{"formula": "HfTaCu", "sg": "P4/mmm", "xc": "r²SCAN", "E_form [eV atom⁻¹]": 0.04}
{"formula": "InTaTeO5(TeO3)", "sg": "Pca2_1", "xc": "r²SCAN", "convex hull distance ΔE_hull [meV per atom]": 2, "cohesive energy per atom [eV atom⁻¹]": 4.99, "ρ [g/cm^3]": 7.06, "formation energy with SOC [eV atom⁻¹]": -1.839}
{"formula": "Fe6BP", "sg": "P2_1/m", "xc": "r²SCAN", "rigidity modulus [GPa]": 77, "Young's modulus E [GPa]": 202}
{"formula": "AgZnPO4", "sg": "P21/c", "case": "F on O's site, site 4e at 0.07 0.12 0.19, in the growth that favours it most", "xc": "r²SCAN with HSE06 band edges", "defect formation energy of the +1 charge state for EF at the valence band edge [eV]": -0.37, "defect formation energy of the -1 charge state for EF at the valence band edge [eV]": 5.39}
{"formula": "Sc5Bi", "sg": "Cmmm", "xc": "r²SCAN", "E_form [eV atom⁻¹]": -0.26}
{"formula": "MnFeSi2", "sg": "Fm-3m", "case": "In substituting for Si, 1 in 16", "xc": "r²SCAN", "near-Fermi-level density of states (DOS, window half-width ≈ 0.4 eV) [states/eV per atom]": 0.598, "spin polarization around the Fermi energy [%]": -44.52}
{"formula": "TiCoPtCu", "sg": "Pmmm", "xc": "r²SCAN", "D(EF) with spin-orbit interaction [per eV per atom]": 0.27, "cohesive energy with SOC [eV atom⁻¹]": 5.01}
{"formula": "NaOsO3", "sg": "Pnma", "xc": "PBEsol", "local spin moment on Os [Bohr magnetons]": 0.63, "experiment": "ordered moment 1 μB (perovskite, for Os)"}
{"formula": "Rh3Zn4", "sg": "I4/mmm", "xc": "r²SCAN", "magnetic moment per atom [μB/atom]": 0.00}
{"formula": "Sr2SiN2F2", "sg": "P-3m1", "xc": "LDA", "remark": "doubtful: it includes the strain energy of another functional's geometry", "E_form [eV atom⁻¹]": -2.17}
{"formula": "Ca3GaAs3", "sg": "Pnma", "case": "holes", "xc": "HSE06+SOC", "peak τ-scaled power factor σS²/τ at room temperature under the constraint abs(S) ≥ 100 μV K⁻¹ [×10¹⁰ W/(m K² s)]": 2.9}
{"formula": "Sc5Rh6Zn", "sg": "Immm", "xc": "r²SCAN", "Im ε_inter at ħω = 3 eV": 8.4, "Im ε_inter at ħω = 5 eV": 15}